First-principles data

GaAlSeS [P3m1] | r²SCAN+D3(BJ) | hole mass (harmonic mean over directions) 0.504 m_e
ZnAl10O16 [R3m, no. 160] | HSE06 | electronic permittivity 2.99 | refractive index 1.73 | birefringence 0.015 | reflectance below the gap 0.072 | electronic polarisability 23.9 Å³ per formula unit
CuNiS2 [P63/mmc] | PBEsol+DMFT | largest lasting moment of a d shell in the paramagnet 0.210 μB | largest instantaneous moment of a d shell 1.079 μB | mass enhancement of the quasiparticles 1.261
CsInTe2 [I4/mcm, no. 140] | HSE06 | calculated least direct gap 2.42 eV
monoclinic CaGa2O4, point defect v_Ga, 4e position (0.3, 0.1, 0.89), grown under conditions most conducive to this defect | r²SCAN with HSE06 band edges (remark: further charges may be stable) | formation energy with Fermi level in mid gap 4.38 eV
Pr2TiN3 [C2/c, no. 15] | r2SCAN | volume 16 Å³/atom
Bi2Te3 monolayer in contact with Cr(110) | r²SCAN+rVV10 (remark: the sheet didn't stay whole) | unrelaxed work of separation 3.388 J/m² | spacing 2.174 Å | work function of the contact 4.900 eV | change of vacuum level on adding the sheet -0.480 eV
VCuSn2 [P4/nmm, no. 129] | r2SCAN | electrons per atom (filled shells, V 3d) 4.0 | band centre from the Fermi level (filled shells, V 3d) -1.35 eV | electrons per atom (filled shells, Cu 3d) 9.7 | band centre from the Fermi level (filled shells, Cu 3d) -3.39 eV | electrons per atom (filled shells, Sn 5s) 1.5 | band centre from the Fermi level (filled shells, Sn 5s) -7.62 eV
Y3Ru2Zn4 [C2/m, no. 12] | r2SCAN | width of hyperbolic range 0.00 eV | mean interband ε2 from 800 to 2500 nm 39
MgHf2N [R-3m, no. 166], relaxed from R-3m | HSE06 | calculated band gap 0.0 eV
Mg3CuSn [Pmma, no. 51] | r2SCAN | elastic constant (C44) 5.3 GPa | elastic constant (C55) 24.0 GPa | elastic constant (C66) 12.3 GPa
fluorite-type SrCl2 | HSE06 | calculated least direct gap 6.82 eV [lab value: band gap = 7.5 eV (Cl K and L2)]
MAX-phase V2GaN, ISPIN = 1 | r2SCAN | volume 12 Å³/atom
a-SbPTe (atomic ratio Sb:P:Te = 30:8:62) | r²SCAN+rVV10 (remark: a learned potential made the glass) | harmonic heat capacity (500 K) 0.209 J/(g K) | harmonic heat capacity (600 K) 0.210 J/(g K)
C4H12N18O4Zn [P2_1/c, no. 14] | r²SCAN+rVV10 | field gradient Vzz (Zn) -4.89 ×10²¹ V/m² | field gradient's asymmetry (Zn) 0.77 | quadrupole coupling size (Zn) 14.4 MHz | highest NQR line (Zn) 3.97 MHz
Na2PtBr6 [R-3] | HSE06+D3(BJ) | bulk modulus 19 GPa
AmGe2VO7 [C2, no. 5] | HSE06 | sizes of the largest moments within atomic spheres (Am) 5.40 μB | sizes of the largest moments within atomic spheres (V) 1.54 μB
BiSb3S4TeSe [Cm, no. 8] | rVV10 | formation energy -0.3 eV/atom
NaAgF2 [C2/m, no. 12] | PBEsol | formation energy -1.8 eV/atom
ScRhAl [P-62m, no. 189] | r2SCAN | electrons per atom (filled shells, Sc 3d) 1.7 | band centre from the Fermi level (filled shells, Sc 3d) -2.29 eV | electrons per atom (filled shells, Rh 4d) 8.5 | band centre from the Fermi level (filled shells, Rh 4d) -2.85 eV | electrons per atom (filled shells, Al 3p) 2.2 | band centre from the Fermi level (filled shells, Al 3p) -3.09 eV
orthorhombic CsPbBr3 [Pnma, no. 62] | HSE06 | calculated least direct gap 3.83 eV | calculated band gap with spin-orbit coupling 3.20 eV | calculated least direct gap with spin-orbit coupling 3.29 eV
SnSb4O12 [Pbcn, no. 60] | HSE06, on the structure from r²SCAN, of the electrons alone, at long wavelengths | birefringence in HSE06 0.084 | refractive index in HSE06 1.785
Ti15CrCu8O4 [R-3m, no. 166], double counting: fixed, bands: pbesol, kelvin: 600 | PBEsol+DMFT at 600 K with a fixed double counting, paramagnetic | paramagnet's gap by DMFT 0.0 eV | mass enhancement by DMFT 1.49 | electronic heat capacity coefficient γ by DMFT, per formula unit 148.5 mJ/(mol K²) | lasting local moment by DMFT 1.18 μB | instantaneous local moment by DMFT 2.53 μB
Au3Si [Pmmn, no. 59] | r2SCAN | states at Fermi level with spin-orbit coupling 0.27 per eV per atom